Calculated properties

hybrid DFT (HSE06) predicts that Fe2Co2Pt5Au3 intermetallic (No. 8) has an average DOS within approximately ±0.4 eV of the Fermi level of 0.307 states/eV per atom, a spin polarization near E_F of -31.81 % and a largest on-site spin moment of 3.624 μ_B.
DFT (r2SCAN) predicts that mercury(II) hydroxide fluoride (Hg(OH)F) (No. 19) has an average energy of the polar longitudinal-optic modes of 43 meV.
r2SCAN+D3(BJ) gives Pt4VSSe9 (No. 156) a unit-cell parameter a of 3.688 Å and a unit-cell edge length c of 26.33 Å.
r2SCAN+rVV10 with HSE06 band edges gives tetragonal BiOCl (001)/orthorhombic V2MoO8 (100) a ΔE_v (BiOCl relative to V2MoO8) of -1.04 eV and a ΔE_c (BiOCl relative to V2MoO8) of 0.377 eV.
hybrid DFT (HSE06) gives MgHgO2 (R-3m) (+2.4% uniaxial strain along [0001], other dimensions held) a calculated E_g (direct) of 3.536 eV.
DFT (r2SCAN) gives Ba2MgTaO6 (barium magnesium tantalum oxide) (No. 225) an average oxygen spin moment with its induced spin polarisation included of 0.17 μ_B.
DFT (r2SCAN) gives CaYAu2 intermetallic (No. 38) an average Bader charge of Ca of 1.39 e, an average Bader charge of Y of 1.72 e and an average Bader charge of Au of -1.56 e.
hybrid DFT (HSE06) predicts that Cs2CaTe2 (cesium calcium telluride) (No. 72) has a calculated minimum direct band gap of 3.36 eV.
r2SCAN+rVV10 predicts that Y6SnBi2Te3 (yttrium tin bismuth telluride) (No. 12) has an occupied Bi 6s band centre relative to E_F of -11.47 eV, a number of electrons in occupied 6p states per Bi atom of 3.9, an occupied Bi 6p band centre relative to E_F of -2.88 eV, a number of electrons in occupied 5s states per Te atom of 1.6, an occupied Te 5s band centre relative to E_F of -12.67 eV and a number of electrons in occupied 5p states per Te atom of 4.6.
DFT (LDA) gives Li2BaCaAs2 (lithium barium calcium arsenide) (No. 164) a Θ_D (elastic) of 340.9 K.
PBEsol+D3(BJ) predicts that HgCd2SSe2 (No. 156) has a second-order elastic constant C44 of 11.15 GPa, a Poisson's ratio (Hill) of 0.395, a polycrystalline longitudinal elastic wave velocity v_l of 3.485 km/s, a polycrystalline transverse sound velocity of 1.451 km/s and a Θ_D (elastic) of 162.9 K.
r2SCAN+rVV10 gives disilicon dinitride oxide (Si2ON2) (No. 36) a heat of formation of -1.9 eV/atom. In the lab, Si2ON2 (Cmc21) shows a formation enthalpy of -888 kJ/mol (powder, 298.15 K, Knudsen-cell mass spectrometry).